Task: estimate the HSE06 result for Be11C4N2 (P3m1).
Answer: theoretical lowest direct bandgap 3.65 eV

Task: estimate the PET-OMAD-S+D3(BJ) (machine-learned potential) result for a sheet of Ga2SeS (P3m1) (4 layers).
Answer: cleavage energy Ecl 0.5 J/m²

Q: What does PBEsol give for cubic Mn3Ga (Fm-3m) (remark: not the ground state)?
A: The B0 is 224 GPa.

Q: What does MACE-MPA-0 (machine-learned potential) give for In3GaO6 (R3) (-0.8% biaxial strain in the (0001) plane)?
A: The total energy per atom referenced to zero strain is 1.571 meV per atom and the mean in-plane stress (negative in compression) is -2.563 GPa.

Q: What does HSE06 give for B3As2Bi (P3m1) (on the lattice of B3As2Sb)?
A: The theoretical Eg (direct) is 1.591 eV.

Q: What does r2SCAN+rVV10 give for K2AgFeI6 (C2)?
A: The net magnetic moment μ is 0.0 μ_B/atom.

Task: estimate the VASP (PBEsol with hybrid band edges) result for Ge, doped with 10^19.95 cm⁻³ Ga and 10^19.3 cm⁻³ As, grown at 650 °C.
Answer: common logarithm of the number of holes per cubic centimeter 19.84, log₁₀ solid solubility (cm⁻³) 20.47 and supersaturation of the dopant -0.107 eV

Task: estimate the r²SCAN result for CaMgCo2Ni2 (Imm2).
Answer: maximum magnetic moment on an individual atom 1.84 μB, magnetisation μ0M 0.53 T, abs((N_↑ − N_↓)/(N_↑ + N_↓)) at EF 52 % and energy gain of the FM state over the most stable alternative spin configuration 60.4 meV per magnetic atom

Task: estimate the HSE06 result for Li2AlMoO4 (P2/c).
Answer: HSE06 band gap 2.10 eV

Task: estimate the PBE result for Sc2Ni2SnTe (P-4m2).
Answer: atomic volume 19 A^3/atom

Measurements on Ag2O2 (P21/c) find a formation enthalpy of -5.8 kcal/mol, or -0.0629 eV/atom (298 K).
Task: estimate the PBE result for AgO (P42/mmc) (no spin).
Answer: formation energy per atom -0.1 eV/atom

Task: estimate the rev-vdW-DF2 result for CsInCl3 (Fm-3m).
Answer: atomic volume 33 A^3/atom

Q: What does PBEsol give for ordered In0.5Al0.5P (P3m1) (+0.8% (0001) biaxial strain)?
A: The directionally averaged hole effective mass (harmonic mean) is 0.295 m₀, the shear modulus (VRH average) is 36.91 GPa, the Hill Young's modulus EH is 94.53 GPa, the c11 is 124.0 GPa and the c12 is 49.78 GPa.

Task: estimate the PBE result for LaGd2O3Cl3 (Pmmn).
Answer: density 6.05 g cm⁻³, decomposition energy (negative if stable) 16 meV per atom and cohesive energy (E_coh) 5.90 eV/atom

Q: What does PBEsol give for TaV2B6 (R-3m)?
A: The atomic volume is 8 A^3/atom.

Q: What does r²SCAN give for Mg2Sn(CN2)N2 (P-3m1)?
A: The conduction-band effective mass is 0.40 m₀.

Task: estimate the HSE06 result for diaspore-type scandium oxyhydroxide.
Answer: theoretical lowest direct bandgap 6.59 eV

Task: estimate the r²SCAN result for Y3FeC2 (Pmmm).
Answer: density 5.14 g cm⁻³, cohesive energy (E_coh) 5.67 eV/atom and density of states at the Fermi level 0.343 per eV per atom

Task: estimate the PET-OMAD-S (machine-learned potential) result for VTaNb2C4 (I-4m2).
Answer: formation energy per atom -0.6 eV/atom

Q: What does r²SCAN give for caesium selenide (Fm-3m)?
A: The net magnetic moment μ is 0.0 μ_B/atom.

In the lab, Al (Fm-3m) shows a volume of 16.41 Å³/atom (diffraction).
Task: estimate the r²SCAN result for aluminum (Fm-3m).
Answer: atomic volume 16 A^3/atom

Q: What does DD-r2SCANH with spin-orbit coupling give for Y2GaSbO7 (Imma)?
A: The theoretical bandgap is 5.5 eV.

When ZrCl3 (phase not stated) is measured, the density is 3 g/cm³ (291 K).
Task: estimate the r2SCAN+D4 result for zirconium trichloride (C2/m).
Answer: density 3.14 g cm⁻³ and decomposition energy (negative if stable) 4 meV per atom

Task: estimate the isotropic Eliashberg theory in r2SCAN result for Na2PdH3 (Immm).
Answer: superconducting critical temperature Tc (isotropic Migdal–Eliashberg, r2SCAN) 2.7 K